Computed values

crystal & symmetry & case & method & remark & result & measured \\
\hline
N3Ta2W & P-6, no. 174 & - & DFT-PBEsol & without LO-TO splitting & highest-frequency Γ mode without LO–TO splitting 670 cm^-1 & - \\
Al3Ni & P-6m2, no. 187 & - & DFT-PBEsol & - & calculated electronic band gap 0.00 eV & Al3Ni (Pnma): band gap = 0 eV (metallic, no gap) \\
Cd2PdPt & P4/mmm, no. 123 & - & DFT-PBEsol & - & square-wire resistivity ρ (w = 8 nm, T = 300 K) 12.3 μΩ-cm & - \\
O5Pb2TiZn & P4mm, no. 99 & - & vdW-DF-cx & - & volumetric mass density 8.04 g/cm3; energy above the convex hull of competing phases 118 meV/atom & - \\
GeBi4Te7 & P-3m1 & +3% biaxial strain in the (0001) plane, other dimensions held & HSE06@PBE & - & calculated electronic band gap 0.64 eV & unstrained GeBi4Te7 (P-3m1): band gap = 0.21 eV (powder, temperature dependence of resistivity in the intrinsic region) \\
Al2As2InN & I-4m2, no. 119 & - & PET-OMat-S (machine-learned potential) & - & bulk modulus B_0 80 GPa & - \\
Ca3CdS4 & C2/m, no. 12 & - & r2SCAN+rVV10 & - & volumetric mass density 3.38 g/cm3; energy above the convex hull of competing phases 28 meV/atom; E_coh per atom 4.57 eV atom⁻¹ & - \\
InLa & Pm-3m, no. 221 & on the lattice of YIn & DFT-PBEsol & - & elastic stiffness constant C44 58.30 GPa; isotropic Poisson ratio (VRH) 0.379 & - \\
Cr3CuF20Mn4 & P-1, no. 2 & - & r2SCAN+U & - & E_form -2.82 eV atom⁻¹ & - \\
RuBi4Br2 & C2/m & - & r2SCAN+rVV10 & - & E_form -0.33 eV atom⁻¹ & - \\
AgBiCs2I6 & I4/m, no. 87 & - & DFT-r2SCAN & - & E_form -1.01 eV atom⁻¹ & - \\
AsCaFeO5 & C2/c, no. 15 & - & r2SCAN+rVV10 & - & calculated electronic band gap 1.19 eV & - \\
FeLi3MoO5 & P1, no. 1 & - & DFT-r2SCAN & - & atomic volume 8.8 Å^3/atom & - \\
La3NY & Pm-3m, no. 221 & - & DFT-r2SCAN & - & isotropic Poisson ratio (VRH) 0.271; longitudinal wave speed c_L in a polycrystal 3.892 km s⁻¹; aggregate shear-wave velocity V_S 2.181 km s⁻¹; θ_D from elastic constants 235.8 K & - \\
AuHfNaTe3 & P2_1/m, no. 11 & - & DFT-r2SCAN & - & volumetric mass density 7.70 g/cm3; E_coh per atom 3.75 eV atom⁻¹ & - \\
zinc-blende SeZn & - & +3.6% biaxial strain in the (001) plane & WC & - & calculated smallest direct gap 1.028 eV & unstrained SeZn (F-43m): band gap = 2.82 eV \\
Ba2Nb3O12V & P1, no. 1 & - & DFT-r2SCAN & - & magnetization M 0.00 Bohr magnetons per atom & - \\
CdAs2 & Pna21 & - & r2SCAN+D4 & - & calculated E_P at the smallest direct gap 1.78 eV; calculated absorption onset offset E_onset − E_g 0.16 eV & - \\
LuSe3 & P4/nmm, no. 129 & - & r2SCAN+rVV10 & - & width of the hyperbolic energy window 2.52 eV; C* 18; CIE L* 85; redness (a*) -6; color coordinate b* 16; minimum principal-axis plasma energy ħω_p,min 0.27 eV & - \\
SSb4SeTe4 & Cm, no. 8 & 2D slab, 2 layers & PBE+D3(BJ) & - & energy of cleavage 0.50 J/m^2 & - \\
rock-salt AgI & - & - & DFT-HSE06 & - & calculated electronic band gap 1.82 eV & AgI (phase not stated): band gap = 2.82 eV \\
Cl16Ga4Hg11P4 & C2/m, no. 12 & - & r2SCAN+rVV10 & - & E_form -0.88 eV atom⁻¹ & - \\
As2CaMg2 & P-3m1, no. 164 & on the lattice of CaMg2Sb2 & GLLB-SC & - & calculated electronic band gap 2.09 eV & - \\
chalcopyrite As2BeSi & - & - & DFT-r2SCAN & - & effective mass of electrons 0.34 m_0 & - \\